Crystal & Space group & Case & Theory & Remark & Result & observed \\
\hline
rutile ruthenia & - & +1% [001] uniaxial strain & SevenNet-l3i5 (machine-learned potential) & - & energy relative to the unstrained cell 0.927 meV/atom; uniaxial stress, positive in tension 2.789 GPa & - \\
CoCuAl3 & P3m1 & - & EAM (force field) & - & lowest optical phonon at the zone centre (negative if imaginary) 106.6 cm⁻¹ & - \\
GaAlNP & P3m1 & - & SevenNet-0 (machine-learned potential) & - & bulk modulus 89 GPa & - \\
Mo3SSe3Te2 & Cm & sheet, 1 layer & MACE-MPA-0+D3(BJ) (machine-learned potential) & - & cleavage energy 0.49 J/m² & - \\
rock salt yttrium monosulphide & - & +2% [110] uniaxial strain & r²SCAN & without LO-TO splitting & highest zone-center phonon 292 cm⁻¹ & - \\
orthorhombic CoFeO$_{5}$P & Imma, #74 & - & r²SCAN & - & volume 11.0 Å³ per atom & CoFeO5P (Pnma): volume = 10.90 Å³/atom (diffraction) \\
rhombohedral AlBAs$_{2}$ & R3m, #160 & - & HSE06 & - & theoretical smallest direct gap 1.335 eV & - \\
trigonal Zn$_{2}$BiNaTe$_{4}$ & P$\bar{3}$m1, #164 & - & DD-r²SCANH with spin-orbit coupling & - & excess of the least direct gap over the band gap by DD-r2SCANH 0.04 eV & - \\
tetragonal BiMg$_{2}$K$_{2}$Sb & P4mm, #99 & - & GGA-PBE & - & volume 33.5 Å³ per atom & - \\
D022 titanium trialuminide & - & +1.6% [001] uniaxial strain & LDA & - & density of states within about 0.2 eV of the Fermi level 0.394 states/eV per atom; mean Fermi velocity 4.978 10⁵ m/s; energy relative to the unstrained cell 2.627 meV/atom; uniaxial stress, positive in tension 3.646 GPa & - \\
monoclinic Al$_{4}$InK$_{3}$Te$_{8}$ & Cc, #9 & - & r²SCAN & - & density 3.94 g/cm³; energy above competing phases 8 meV/atom; cohesive energy 3.18 eV/atom & - \\
trigonal Ga$_{4}$TeSe$_{3}$ & P3m1, #156 & - & r²SCAN+rVV10 & - & theoretical smallest direct gap 0.839 eV & - \\
cubic europium hexaboride (EuB$_{6}$) & Pm$\bar{3}$m, #221 & - & GGA-PBEsol & - & energy to lift an f electron into the empty bands, in the Hubbard-I limit 1.1 eV & - \\
tetragonal Au$_{2}$PtCs$_{2}$ & I4/mmm, #139 & - & r²SCAN & - & magnetic moment 0.00 μB per atom & - \\
CuAu3S4 & C2/m & - & r²SCAN+rVV10 & - & density 7.97 g/cm³; cohesive energy 3.58 eV/atom & - \\
aluminium arsenide (AlAs) & - & ε$_{biax}$ = +1.6% in the (111) plane, all other strains zero & GGA-PBE & - & hole mass (harmonic mean over directions) 0.224 m_e & - \\